{"formula": "InAl2As2P", "sg": "Pm", "xc": "r2SCAN0", "theoretical minimum direct band gap [eV]": 3.083}
{"formula": "CH6N3O4Re", "sg": "P-1", "xc": "DD-RSH-CAM+SOC", "theoretical minimum direct band gap [eV]": 6.922, "median optical transition energy [eV]": 12.06}
{"formula": "BaLaAuTe3", "sg": "P21/m", "xc": "r2SCAN meta-GGA", "remark": "doubtful: this method may have relaxed the cell to another structure than the given one", "theoretical minimum direct band gap [eV]": 1.001}
{"formula": "CaSb₂S₄", "sg": "#166", "xc": "PBEsol+D3", "theoretical minimum direct band gap [eV]": 0.517}
{"formula": "Ag₂CaBaTe₂F₂", "sg": "#99", "case": "pressure: 1 GPa", "xc": "rVV10", "theoretical minimum direct band gap [eV]": 1.254}
{"formula": "Ta₄Li₃CsS₁₂", "sg": "#204", "xc": "HSE06 hybrid DFT", "theoretical minimum direct band gap [eV]": 0.671, "median optical transition energy [eV]": 1.808}
{"formula": "CuNa₂CsO₂", "sg": "#139", "xc": "DFT (PBEsol)", "theoretical minimum direct band gap [eV]": 2.226}
{"formula": "AgCuP₂O₄", "sg": "#1", "xc": "GW (G₀W₀@PBEsol)", "theoretical minimum direct band gap [eV]": 4.382}
{"formula": "SnS2", "sg": "I-42d", "case": "(110) surface, 10.1 Å film", "xc": "sX-LDA", "theoretical minimum direct band gap [eV]": 2.230, "observed": "bulk SnS2 (P-3m1): smallest direct gap = 2.88 eV (optical measurement)"}
{"formula": "Cd₅Mg₂Te₇", "sg": "#160", "case": "under biaxial strain of +2.25% in the (0001) plane", "xc": "WC", "theoretical minimum direct band gap [eV]": 0.800}
{"formula": "C4H5NO4Te", "sg": "P-1", "xc": "HSE06+D3(BJ)", "remark": "doubtful: it relaxed to a cell whose proportions differ from the given one's by over 8%", "theoretical minimum direct band gap [eV]": 3.348, "direction-averaged hole mass m_h (harmonic mean) [m0]": 4.414}
{"formula": "LiAgGa2S4", "sg": "I-42m", "xc": "HSE06 hybrid DFT", "theoretical minimum direct band gap [eV]": 2.636}
{"formula": "Al₃RhS₆", "sg": "#148", "case": "uniaxial strain ε = -0.8% along [0001]", "xc": "HSE06 hybrid DFT", "theoretical minimum direct band gap [eV]": 2.186}
{"formula": "AuRbSe", "sg": "#63", "case": "under biaxial strain of +1% in the (001) plane", "xc": "HSE06 hybrid DFT", "theoretical minimum direct band gap [eV]": 2.974}
{"formula": "Zn₃Hg₂Se₄Te", "sg": "#160", "case": "pressure: 2 GPa", "xc": "r2SCANh", "theoretical minimum direct band gap [eV]": 0.736}
{"formula": "double perovskite WCdBa₂O₆", "case": "pressure: 3 GPa", "xc": "DFT (PBEsol)", "theoretical minimum direct band gap [eV]": 3.311}